Simulation summary

According to r2SCAN, NaIn(CO3)2 in R-3 has a volume of 11.2 A^3/atom. According to r²SCAN with spin–orbit coupling, p-type conduction in tetragonal Ba$_{2}$HfSe$_{2}$S$_{2}$ in I4/mmm (remark: The undoped crystal's own electrons and holes change the coefficient by 10 μV/K or more up to 10¹⁹ per cm³ at 900 K, and the second set's often at heavier doping and lower temperature too. Those values hang on the gap, and on giving electrons and holes the same relaxation time. r2SCAN usually makes a gap too narrow. HSE06 gives these bands a gap of 1.27 eV) has a thermoelectric power (TEP) at 300 K with doping of 1e+18 per cubic centimetre of 492 μV/K, a thermoelectric power (TEP) at 300 K with doping of 1e+19 per cubic centimetre of 302 μV/K, a thermoelectric power (TEP) at 300 K with doping of 1e+20 per cubic centimetre of 162 μV/K and a thermoelectric power (TEP) at 300 K with doping of 1e+21 per cubic centimetre of 75 μV/K. At the r²SCAN+rVV10 level, rhombohedral Y$_{8}$BTe$_{4}$Se$_{3}$ in R$\bar{3}$m shows an Y 4d partial density of states at the Fermi level per eV per Y atom of 0.57, a B 2p partial density of states at the Fermi level per eV per B atom of 0.072, a Te 5s partial density of states at the Fermi level per eV per Te atom of 0.003, a Te 5p partial density of states at the Fermi level per eV per Te atom of 0.071 and a Se 4p partial density of states at the Fermi level per eV per Se atom of 0.048. At the r2SCAN level, tetragonal Sr$_{2}$Au$_{4}$Zn$_{3}$Sn in P$\bar{4}$m2 shows a mean Sr Bader volume of 19.3 Å³, a mean Au Bader volume of 27.8 Å³, a mean Zn Bader volume of 15.9 Å³ and a mean Sn Bader volume of 23.6 Å³. As measured, La3Ge3Cl2 (C2/m) has a volume of 25.76 Å³/atom (diffraction). According to r²SCAN+rVV10, monoclinic La$_{3}$Ge$_{3}$Cl$_{2}$ in C2/m has a volume of 25.9 A^3/atom. According to r²SCAN+rVV10, tetragonal Ta$_{2}$B(101) on orthorhombic Ta$_{5}$B$_{6}$(010) has a shortest distance across the interface of 1.75 Å. At the DD-RSH-CAM level, substitutional N on the O site (N$_{O}$) in orthorhombic Sr$_{2}$LaGaO$_{5}$ in Fmmm (16m site at (0, 0.15, 0.15)) shows a (3+/2+) CTL above the VBM of 1.61 eV and a (3+/2+) CTL below the CBM of 4.69 eV. According to r2SCAN, hexagonal KMo$_{3}$Se$_{3}$ in P6$_{3}$/m has an interband contribution to ε$_{2}$ at 0.5 eV of 0.00, an interband contribution to ε$_{2}$ at 0.75 eV of 0.00, an interband contribution to ε$_{2}$ at 1 eV of 0.00, an interband contribution to ε$_{2}$ at 1.25 eV of 0.04, an interband contribution to ε$_{2}$ at 1.5 eV of 3.1 and an interband contribution to ε$_{2}$ at 2 eV of 2.8. According to r²SCAN+rVV10, triclinic C$_{24}$H$_{22}$Br$_{6}$N$_{4}$O$_{2}$Pt in P$\bar{1}$ has an elastic modulus c$_{24}$ of 1.0 GPa, an elastic modulus c$_{25}$ of 0.8 GPa, an elastic modulus c$_{26}$ of -4.9 GPa, an elastic modulus c$_{34}$ of 1.3 GPa, an elastic modulus c$_{35}$ of 4.4 GPa and an elastic modulus c$_{36}$ of -1.4 GPa. According to r2SCAN, hexagonal BaZn(BO$_{3}$)F in P$\bar{6}$ has an elastic modulus c$_{11}$ of 154 GPa, an elastic modulus c$_{12}$ of 76.8 GPa, an elastic modulus c$_{13}$ of 61.0 GPa, an elastic modulus c$_{33}$ of 129 GPa and an elastic modulus c$_{44}$ of 23.6 GPa. According to r²SCAN+rVV10 shifted to the HSE06 gap, monoclinic Li$_{2}$YPuTe$_{4}$ in P2/m has a refractive index n for 589 nm light polarised nearly normal to the b–c plane of 2.86, a refractive index n along [010] at λ = 589 nm of 3.12 and a refractive index (589 nm, 5° from c) of 3.23. At the r²SCAN with HSE06 band edges level, the Li interstitial (Li$_{i}$) in rock-salt scandium nitride (defect formation energy minimized over growth conditions) shows a defect formation energy with E$_{F}$ halfway between the VBM and CBM of 2.02 eV. At the r²SCAN+rVV10 level, cubic La$_{4}$Si$_{3}$ in I$\bar{4}$3d shows a net spin moment of 0.00 μB per atom. At the r2SCAN level, Cu at infinite dilution in rhombohedral Ti$_{2}$CN in R$\bar{3}$m shows a V(cell with one Cu solute) − V(pristine cell) of 9.7 Å³ and an enthalpy of solution at saturation relative to that from the pure element of 0.00 eV. At the HSE06 level, rhombohedral ScPdCu$_{3}$Ni in R3m shows a volume of 13.5 A^3/atom. When KIO2F2 (Pca21) is measured, the formation enthalpy is -876.6 kJ/mol (single crystal, 298 K). At the r2SCAN level, orthorhombic potassium difluoroiodate in Pca2$_{1}$ shows an E$_{hull}$ of 0.0 meV atom⁻¹, a cohesion energy of 3.14 eV atom⁻¹, a mass density of 3.74 g/cm^3 and a formation energy with SOC of -1.539 eV atom⁻¹. According to r2SCAN, tetragonal LiCa$_{2}$FeN$_{2}$ in P4$_{2}$/mnm has a calculated E$_{gap}$ of 1.06 eV. According to r2SCAN, orthorhombic La$_{3}$Ni$_{4}$Ge$_{4}$ in Immm has a lattice vibrational free energy at 50 K of 25 meV atom⁻¹, a lattice vibrational free energy at 100 K of 20 meV atom⁻¹, a lattice vibrational free energy at 200 K of -3 meV atom⁻¹, a lattice vibrational free energy at 298 K of -37 meV atom⁻¹, a lattice vibrational free energy at 600 K of -186 meV atom⁻¹ and a lattice vibrational free energy at 1000 K of -443 meV atom⁻¹. According to r2SCAN, Mn2FePb in P4/mmm has a density of states within about 0.2 eV of the Fermi energy of 0.656 states/eV per atom, an average Fermi velocity of 4.599 10⁵ m/s, a spin polarisation in the vicinity of the Fermi level of -42.87 % and a maximum local spin moment of 3.752 μ_B. According to PBEsol with spin–orbit coupling, tetragonal Pt$_{5}$HgP in P4/mmm has a critical temperature T$_{c}$ (Coulomb pseudopotential μ* = 0.10) of 0.00 K and a critical temperature T$_{c}$ (Coulomb pseudopotential μ* = 0.16) of 0.00 K. At the r²SCAN with HSE06 band edges level, B on Si's site in Ca3SiO in Imma (in the growth that favours it most) shows a defect formation energy ΔH$_{D}$,q (q = +1, E$_{F}$ = E$_{V}$) of 2.59 eV, a defect formation energy ΔH$_{D}$,q (q = 0, E$_{F}$ = E$_{V}$) of 2.19 eV and a defect formation energy ΔH$_{D}$,q (q = -1, E$_{F}$ = E$_{V}$) of 2.33 eV. According to r2SCAN, BiPd2Se3 in P-3m1 has a free-carrier plasma energy without interband screening of 3.42 eV, a lowest-energy plasmon of 17.99 eV, a LSPR quality factor −ε′/ε″ (λ = 633 nm) of 0.28, an opaque-surface solar absorptance α$_{sol}$ of 38 %, a T$_{lum}$ (film thickness 10 nm) of 24 % and a width of the photon-energy range with hyperbolic dispersion of 0.00 eV. At the r2SCAN level, tetragonal CuMg$_{14}$AlO$_{16}$ in P4/mmm shows a B/G ratio of 1.38, a longitudinal speed of sound of 9.25 km/s, a shear-wave speed c$_{s}$ of 5.61 km/s, a mean acoustic wave velocity of 6.20 km/s, a characteristic Debye temperature Θ of 878 K and a κ$_{ph}$,min of 2.6 W/(m K). According to r2SCAN, rhombohedral Tm$_{3}$Pt$_{4}$ in R$\bar{3}$ has a ρλ figure of merit along the worst transport axis of 27.6 ×10⁻¹⁶ Ω m². According to r²SCAN+rVV10, Cu2HgI3Br in Cm has an E$_{hull}$ of 19 meV atom⁻¹, a cohesion energy of 2.41 eV atom⁻¹, a mass density of 6.08 g/cm^3 and a formation energy with SOC of -0.277 eV atom⁻¹. According to r2SCAN, the (100) orthorhombic SrB$_{4}$S$_{7}$ surface in Pmn2$_{1}$ (SrS termination above BS$_{2}$, from the bulk band edges) has a surface EA of 1.67 eV. According to HSE06, H as an interstitial at the interface of CoSi2(001) on Si(001), sevenfold (1.69×10¹⁴ per cm²) (remark: an idealized interface; the same calculation in r2SCAN failed its lab check) has an electron Schottky barrier height of 0.67 eV and a valence-band Schottky barrier of 0.48 eV. According to LDA, triclinic Sn$_{2}$HfGe$_{3}$Se$_{12}$ in P1 (remark: doubtful: it includes the strain energy of another functional's geometry) has a heat of formation of -0.28 eV atom⁻¹. At the LDA level, orthorhombic Ba$_{2}$Sb$_{2}$O$_{7}$ in Imma (remark: doubtful: it includes the strain energy of another functional's geometry) shows a heat of formation of -2.45 eV atom⁻¹. At the r2SCAN level, monoclinic Hf$_{5}$Te in C2/m shows a volume of 22.2 A^3/atom. According to r2SCAN, tetragonal Pd$_{12}$GaBi$_{3}$ in P4/mmm has an interband contribution to ε$_{2}$ at 3 eV of 12 and an interband contribution to ε$_{2}$ at 5 eV of 7.1. At the optB88-vdW level, a two-dimensional crystal of monoclinic LuSbI$_{6}$ in C2 (2-layer) shows a calculated E$_{gap}$ of 2.61 eV.